DFT results

Calculations on tetragonal Tl4UO5 [No. 87] with DFT-HSE06 yield a calculated least direct gap of 2.77 eV.

With DFT-r2SCAN, we obtain for tetragonal Sc2Hf2Os2Cu [No. 107] a largest atomic moment of 0.32 μB, a magnetisation of 0.00 T, a size of the spin polarisation at Fermi level of 0.0 % and a lead of parallel spins over the best other order of -1.9 meV per magnetic atom.

With DFT-r2SCAN, we obtain for cubic EuRu4P12 [No. 204] a density of 5.87 g/cm³, an energy above competing phases of -5 meV/atom, a cohesive energy of 4.72 eV/atom and a states at Fermi level of 0.21 per eV per atom.

Calculations on GaSb (P = 4 GPa) with r²SCAN+D4 yield a volume of 27 Å³/atom.

Calculations on SrPtAs [P63/mmc] with linear response in PBEsol yield an electron-phonon coupling λ of 0.82.

Calculations on trigonal Co3Be2Si [No. 164] with DFT-r2SCAN yield a density of 6.80 g/cm³, an energy above competing phases of -17 meV/atom, a cohesive energy of 4.84 eV/atom and a states at Fermi level of 0.24 per eV per atom.

Calculations on B2 ScAg with DFT-PBEsol yield a bulk modulus of 92 GPa.

Calculations on cubic MgCNi3 [No. 221] (-3% biaxial strain parallel to (001)) with DFT-r2SCAN yield a resistivity times mean free path, ρλ (along c) of 10.05 10⁻¹⁶ Ω m².

With DFT-r2SCAN, we obtain for monoclinic Co6Fe3Ge3O16 [No. 5] a net moment of 0.8 μB/atom.

With DFT-PBEsol, we obtain for AlAs (uniaxial strain ∥ [001]: +3%) (remark: without LO-TO splitting) a top optical phonon of 352 cm-1. When unstrained AlAs (zinc blende, F-43m) is measured, the highest zone-centre phonon is 363 cm⁻¹ (Raman).

Calculations on KMn2O4 [P21/m] with DFT-r2SCAN yield a volume of 13 Å³/atom.

Calculations on rhombohedral MoSeTe [No. 160] with PET-OMat-S+D3(BJ) (machine-learned potential) yield a shear modulus (Hill average) of 37.01 GPa, a Young's modulus (Hill average) of 90.55 GPa, an elastic constant C11 of 163.0 GPa, an elastic constant C12 of 35.59 GPa, an elastic constant C13 of 15.04 GPa and an elastic constant C33 of 74.67 GPa.

With DFT-PBEsol, we obtain for Li2CuAs [P63/mmc] an energy of formation of -0.5 eV/atom.

With DFT (LDA), we obtain for MgGeSe3 [R-3] an energy of formation of -0.5 eV/atom.

Calculations on hexagonal Ba2Au3Zn [No. 187] with DFT-PBEsol yield a phonon-limited resistivity at 300 K of 48 μΩ cm.

With r²SCAN+D3(BJ), we obtain for a freestanding sheet of monoclinic Hf2TiS3Se3 [No. 8] (2-layer slab) a cleavage energy of 0.4 J/m2.

Calculations on trigonal LaAl2Ge2 [No. 164] with PET-OMat-S (machine-learned potential) yield a volume of 23 Å³/atom. As measured, it has a volume of 22.43 Å³/atom (diffraction).

Calculations on Rb2TlPo6 [P4/mmm] with r²SCAN+rVV10 yield a calculated band gap of 0.0 eV.

Calculations on a freestanding sheet of monoclinic SnSSe [No. 8] (2-layer slab) with PET-OMat-S+D3(BJ) (machine-learned potential) yield a cleavage energy of 0.3 J/m2.

Calculations on hexagonal CsCaBr3 [No. 194] with r²SCAN+rVV10 yield a net moment of 0.0 μB/atom.

Calculations on NbOTe [P4/nmm] with r²SCAN+rVV10 yield a density of 7.01 g/cm³, an energy above competing phases of 108 meV/atom, a cohesive energy of 5.63 eV/atom and a states at Fermi level of 0.12 per eV per atom.

Calculations on Pt4Si3Ge [Pm] with DFT-PBEsol yield a density of states within about 0.4 eV of the Fermi level of 0.249 states/eV per atom and an energy of mixing from PtSi and PtGe in the Pnma structure of 4.242 meV/atom.

Calculations on rhombohedral Rb2AgInBr6 [No. 148] with r²SCAN+rVV10 yield an energy of formation of -1.3 eV/atom.

Calculations on zinc blende Ge0.5Si0.5 with DFT-r2SCAN yield a density of 3.92 g/cm³, an energy above competing phases of 14 meV/atom and a cohesive energy of 4.26 eV/atom.

Calculations on ScRhSi [Pnma] with DFT-PBE yield an energy of formation of -1.1 eV/atom.

With optB88-vdW, we obtain for NiAs-type PdSb a density of states within about 0.2 eV of the Fermi level of 0.466 states/eV per atom and a mean Fermi velocity of 8.144 10⁵ m/s.

Calculations on a (10-10) slab of trigonal NiCu6Sn2 [No. 156] (without spin polarization) with DFT-r2SCAN yield a surface energy of 1.2 J/m2.

Calculations on orthorhombic HgIBr [No. 59] with r²SCAN+D4 yield an exfoliation energy of 10.7 meV/Å².

With r²SCAN linear response, mean field, we obtain for monoclinic Li2NiVO4 [No. 8] a mean-field Néel temperature by linear response of 380 K.

With DFT-PBEsol, we obtain for Nb2CAs [P63/mmc] (on the lattice of Nb2CSn) a density of states within about 0.2 eV of the Fermi level of 0.603 states/eV per atom.

With PW91, we obtain for fluorite-type PtGa2 [No. 225] a volume of 18 Å³/atom. Measurements on PtGa2 (Fm-3m) find a volume of 17.21 Å³/atom (diffraction).

With DFT-HSE06, we obtain for wurtzite InP [No. 186] a calculated band gap of 1.4 eV. Experiment gives InP (P63mc) a band gap of 1.42 eV (nanostructure, 300 K, photoluminescence).